Simulation summary

Compound  Symmetry  Case  Method  Remark  Computed band gap [eV]  expt.
N4Pa2Sr  Cmcm  -  HSE06  -  1.84  -
chalcopyrite BCuSe2  -  (001)-plane biaxial strain: -3%  HSE06  -  2.68  -
cubic potassium hexafluoroantimonate(V)  -  -  HSE06  -  7.79  -
CTa2Zr  Cmmm  -  HISS  -  0.00  -
Au4Ba2Ga4HfZr  Imm2  -  PBEsol  -  0.00  -
CaCl8Fe2  C2/c  -  HSE06  -  3.62  -
La5SbSe4  Immm  -  HSE06  -  0.00  -
β-tungsten  -  (110)-plane biaxial strain: -2.4%  HSE06  -  0.00  unstrained W (β, Pm-3n): band gap 0 eV (a metal, no gap)
PPdRh  Pnma  -  HSE06  -  0.00  -
SnS (tin(II) sulfide)  P2_1/m  (010)-plane biaxial strain: +3%  MN15-L  -  0.56  unstrained SnS (orthorhombic, Pnma): band gap 1.08 eV
Br4CsSc  Pnma  -  HSE06  -  5.34  -
BrSe2  C2/m  with the lattice vectors of Se2Cl  GW (G₀W₀@r2SCAN)  -  1.13  -
BCuSSe  I2_12_12_1  -  DD-RSH-CAM  -  2.88  -
β-bismuth niobate  -  -  DD-RSH-CAM with spin-orbit coupling  -  4.29  optical gap 3.36 eV (at an unstated temperature, by diffuse reflectance, on a polycrystal)
Ge5SiV2W  P1  -3.6% [010] uniaxial strain  PBEsol  -  0.00  -
Ti3Pd5  P4/mmm  -1.6% biaxial strain in the (110) plane  PBEsol  -  0.00  -
AgBi2Cs5  R-3m  -  HSE06  -  1.00  -
C6Gd3Mn2  P6_3/m  -  r2SCAN  -  0.00  -
C40H24F4N2O8Ru2  P-1  -  HSE06  -  0.89  -
Ba3Fe2TiO9  P63mc  -  r2SCAN+U  -  0.96  -
Cl3CuNa  P-1  -  HSE06  -  2.93  -
Ba2Ge2In  P4/mbm  -  r2SCAN  -  0.00  -
Cs2AgBiCl6 (cesium silver bismuth chloride)  P4/mmm  P4/mmm atomic arrangement with 33% mixed pairs  r2SCAN+D3(BJ)  -  0.00  Cs2AgBiCl6 (Fm-3m): band gap 2.5 eV (single crystal, diffuse reflectance)
FeCoAl4O8  F-43m  on the lattice of CdCoAl4O8  PBEsol  -  0.00  -
C6H6NO8PrS  P-1  -  HSE06  4f levels left out  4.13  -
FeScSe3  Ibam  -  r2SCAN+rVV10  -  0.97  -
Ag2MgSe4Sn  I-42m  +1.5% biaxial strain parallel to (110), zero out-of-plane strain  PBEsol+D3(BJ)  -  0.00  -
Fe2TiZr  P4/mmm  -  r2SCAN  -  0.00  -
CuMg14O16V  Pmmm  -  HSE06  -  0.00  -
Cu2K2S4Th  C2/m  -  r2SCAN  -  1.30  band gap 2.17 eV (optical measurement)
kesterite copper cadmium germanium selenide  -  -  r2SCAN  -  0.16  Cu2CdGeSe4 (I-42m): band gap 1.29 eV (300 K)
corundum-type Mg4O9Ta2  -  (0001)-plane biaxial strain: +0.75%  B3LYP  -  6.18  -